* YNi2B2C (I4/mmm), neutral Y vacancy, Y-rich: r2SCAN defect formation energy without geometry optimisation 4.80 eV, ΔM_tot 0.0 Bohr magnetons
* PbO2 (Pnnm, no. 58), under 3 GPa pressure: r2SCAN (remark: without LO-TO splitting) highest-frequency Γ mode without LO–TO splitting 659 cm⁻¹; vs expt.: PbO2 (P42/mnm) at ambient pressure: highest zone-centre phonon 653 cm⁻¹ (Raman)
* MgRh2SnO6 (R3, no. 146), (01-12) face, top layer 2 O, then MgSn and, on the other side, top layer 2 O, then 2 Rh: r2SCAN mean surface energy γ 1.57 J m-2, average of the principal surface stresses (mean of both faces, tension positive) 0.5 N/m
* ZrV2Se4 (Cm, no. 8): r2SCAN max. phonon frequency 286 cm⁻¹, maximum longitudinal phonon frequency at the Gamma point 281 cm⁻¹, ⟨ωph⟩ 168 cm⁻¹, Debye temperature from the first moment of the phonon density of states 322 K, largest gap in the phonon spectrum 0 cm⁻¹, zero-point vibrational energy (ZPVE) 31.2 meV atom⁻¹
* Li4PbTiO6 (C2, no. 5): r2SCAN energy above the hull (EAH) 49 meV atom⁻¹, cohesive energy (E_coh) 4.75 eV per atom, ρ_calc 5.29 g cm⁻³, DFT+SOC formation energy -2.158 eV per atom
* VPt2Al4 (R-3m, no. 166): r2SCAN imaginary dielectric function ε2 (interband only) at 3 eV 9.7, imaginary dielectric function ε2 (interband only) at 5 eV 9.9
* chalcopyrite MgSnAs2 (I-42d), O on As's site: r2SCAN+rVV10 with HSE06 band edges trap level Et − Ev (0/1+) 0.26 eV, donor ionization energy (0/1+) 1.04 eV, acceptor ionization energy (1-/0) 0.78 eV, trap depth Ec − Et (1-/0) 0.52 eV
* cubic GaAs(100) on top of hexagonal CuAlO2(10-10): r2SCAN+rVV10 with HSE06 band edges valence band offset ΔEv (positive if lower in the substrate) 1.94 eV, conduction band offset ΔEc (positive if lower in the substrate) -0.26 eV
* pyrite-type CoTe2: r2SCAN+rVV10 largest atom-resolved magnetic moment 1.10 Bohr magnetons, magnetisation μ0M 0.18 T, abs((N_↑ − N_↓)/(N_↑ + N_↓)) at EF 83 %, FM stabilisation energy against the most favourable competing order 119 meV per magnetic atom
* Li2Ge2S5 (Imm2, no. 44): HSE06 calculated direct band gap 2.31 eV, calculated electronic band gap Eg with SOC included 2.31 eV
* C7H9N (C2/c, no. 15), under 1.5 GPa pressure: HSE06+D3 calculated electronic band gap 4.63 eV
* FeSn2F6 (P2_1/c, no. 14): r2SCAN+U Fe 3d electron count per atom (filled states) 6.1, DOS-weighted average of E − E_VBM over occupied Fe 3d states -3.25 eV, Sn 5s electron count per atom (filled states) 1.7, DOS-weighted average of E − E_VBM over occupied Sn 5s states -4.20 eV, Sn 5p electron count per atom (filled states) 0.8, DOS-weighted average of E − E_VBM over occupied Sn 5p states -4.21 eV